Tables give the first electron affinity of gadolinium as 0.21 eV.

Tables give the first electron affinity of antimony as 1.05 eV.

The measured first electron affinity of germanium is 1.23 eV.

The measured first electron affinity of europium is 0.12 eV.

What is the first electron affinity of bismuth? It is 0.94 eV.

In the gas phase, iron has a first electron affinity of 0.15 eV as a free atom.